rock-salt ThC (Fm-3m): theory against experiment

### Thermal expansion at 300 K
| source | value | notes |
|---|---|---|
| experiment | 6.48 10⁻⁶/K | rock salt |
| PBEsol, quasi-harmonic to first order | 7.2 10⁻⁶/K | calculated |
| DFT-PBEsol | 7.4 10⁻⁶/K | calculated |
| r2SCAN, quasi-harmonic to first order | 9.6 10⁻⁶/K | calculated |
| DFT-r2SCAN | 10.2 10⁻⁶/K | calculated |

### Density
| source | value | notes |
|---|---|---|
| experiment | 10.7 g/cm³ | - |
| DFT-PBEsol | 10.92 g/cm³ | calculated |
| r2SCAN+rVV10 | 10.6 g/cm³ | calculated |
| vdW-DF3-opt2 | 10.73 g/cm³ | calculated |
| DFT-HSE06 | 10.57 g/cm³ | calculated |
| DFT-r2SCAN | 10.51 g/cm³ | calculated |
| DFT-PBE | 10.59 g/cm³ | calculated |

### Lattice constant a
| source | value | notes |
|---|---|---|
| experiment | 5.34 Å | fcc |
| experiment | 5.342 Å | B1 (NaCl) |
| experiment | 5.344 Å | - |
| vdW-DF2 | 5.474 Å | calculated |
| DFT-PBE | 5.348 Å | calculated |
| DFT (LDA) | 5.265 Å | calculated |
| r2SCANh | 5.368 Å | calculated |
| rVV10 | 5.402 Å | calculated |
| DFT-r2SCAN | 5.363 Å | calculated |
| BLYP | 5.427 Å | calculated |
| DFT-PBEsol | 5.294 Å | calculated |
| vdW-DF3-opt2 | 5.326 Å | calculated |
| r2SCAN0 | 5.376 Å | calculated |
| optB86b-vdW | 5.33 Å | calculated |
| DFT-HSE06 | 5.353 Å | calculated |
| PBE0 | 5.36 Å | calculated |
| HSEsol | 5.32 Å | calculated |

### Heat capacity at 300 K
| source | value | notes |
|---|---|---|
| experiment | 44 J/(mol K) | heat capacity, rock-salt, 298 K |
| experiment | 45.1 J/(mol K) | heat capacity, NaCl type |
| r2SCAN, quasi-harmonic to first order, at constant pressure, with the electrons' part, if any | 46.6 J/(K mol ThC) | calculated |
| PBEsol, quasi-harmonic to first order, at constant pressure, with the electrons' part, if any | 46.4 J/(K mol ThC) | calculated |

### Band gap
| source | value | notes |
|---|---|---|
| experiment | 0 eV | a metal, no gap |
| rVV10 | 0.00 eV | calculated |
| DFT-HSE06 | 0.00 eV | calculated |
| DFT-PBE | 0.00 eV | calculated |
| rMS-RPBEl | 0.00 eV | calculated |
| rev-vdW-DF2 | 0.00 eV | calculated |
| DFT-r2SCAN | 0.00 eV | calculated |
| vdW-DF3-opt2 | 0.00 eV | calculated |
| r2SCAN+rVV10 | 0.00 eV | calculated |
| PBEsol+SOC | 0.00 eV | calculated |
| LDA (VWN) | 0.00 eV | calculated |
| MS2 | 0.00 eV | calculated |
| r2SCAN+SOC | 0.00 eV | calculated |
| DFT-PBEsol | 0.00 eV | calculated |

### Resistivity at 300 K
| source | value | notes |
|---|---|---|
| experiment | 25 μΩ cm | NaCl type, 298 K |
| DFT-PBEsol | 34.19 μΩ cm | calculated |
| DFT-r2SCAN | 53 μΩ cm | calculated |
| PBEsol + spin-orbit coupling | 65 μΩ cm | calculated |

### Bulk modulus
| source | value | notes |
|---|---|---|
| experiment | 147 GPa | for a composition of about ThC₀.₉₅, at 300 K, by x-ray diffraction under pressure, on a powder |
| DFT-PBEsol | 140 GPa | calculated |
| r2SCAN+rVV10 | 141 GPa | calculated |
| DFT-r2SCAN | 139 GPa | calculated |
| rVV10 | 133.1 GPa | calculated |
| MACE-MPA-0 (machine-learned potential) | 137.8 GPa | calculated |

### Cohesive energy
| source | value | notes |
|---|---|---|
| experiment | 1435 kJ/mol, or 7.436 eV per atom | heats of formation |
| experiment | 7.35 eV per atom | cubic, atomization energy from thermochemical data at 298 K |
| DFT-r2SCAN | 7.19 eV/atom | calculated |
| r2SCAN+rVV10 | 7.46 eV/atom | calculated |
| DFT-PBE | 7.35 eV/atom | calculated |

### Debye temperature
| source | value | notes |
|---|---|---|
| experiment | 262 K | calorimetric, heat capacity |
| MACE-MPA-0 (machine-learned potential) | 307.1 K | calculated |
| DFT-PBEsol | 330.7 K | calculated |
| rVV10 | 325.7 K | calculated |
| DFT-r2SCAN | 335 K | calculated |
| r2SCAN, from the elastic constants | 336 K | calculated |

### Formation energy
| source | value | notes |
|---|---|---|
| experiment | -29.6 kcal/mol, or -0.642 eV/atom | formation enthalpy, 298.15 K, combustion calorimetry |
| DFT-r2SCAN | -0.413 eV/atom | calculated |
| SCAN | -0.344 eV/atom | calculated |
| HSE06, corrected for spin-orbit coupling | -0.395 eV/atom | calculated |
| vdW-DF2 | -0.396 eV/atom | calculated |
| PET-OMat-S (machine-learned potential) | -0.343 eV/atom | calculated |
| DFT-PBE | -0.276 eV/atom | calculated |
| B3LYP | -0.459 eV/atom | calculated |
| BLYP | -0.362 eV/atom | calculated |
| PBE0 | -0.403 eV/atom | calculated |
| PET-MAD (a learned potential that was trained on r2SCAN), at its own relaxed structure and not DFT's | -0.483 eV/atom | calculated |
| DFT-HSE06 | -0.369 eV/atom | calculated |
| DFT (LDA) | -0.237 eV/atom | calculated |
| r2SCAN+SOC | -0.5 eV/atom | calculated |
| DFT-PBEsol | -0.263 eV/atom | calculated |